At the hybrid DFT (HSE06) level, α-germanium telluride shows a volume of 27.6 Å³/atom. Measurements on GeTe (Fm-3m) find a volume of 26.81 Å³/atom (diffraction).